r2SCAN+rVV10 run on CsPb5ScO12 [C2/m] finished: average volume per atom = 16 A^3/atom
DFT-PBEsol run on ScNb3C2P2 [P3m1], [1-100] axis strained uniaxially by +1% finished: average volume per atom = 14 A^3/atom
r2SCAN+D4 run on PtGeS [Pca21] finished: average volume per atom = 17 A^3/atom
r2SCAN+U run on NaV3(SO4)2(OH)6 [R-3m] finished: average volume per atom = 10 A^3/atom [experimental value: volume = 9.90 Å³/atom (217 K, diffraction)]
vdW-DF-cx run on BaCu2Sn2 [C2/m] finished: average volume per atom = 23 A^3/atom
SCAN+rVV10 run on BeCdO2 [I-42d], [100] axis strained uniaxially by -2% finished: average volume per atom = 10 A^3/atom
r2SCAN+U+rVV10 run on Tl22Cu8ScMoBr48 [P-1] finished: average volume per atom = 29 A^3/atom
r2SCAN+U run on LiTl3Mn2Cl9 [P-3m1] finished: average volume per atom = 24 A^3/atom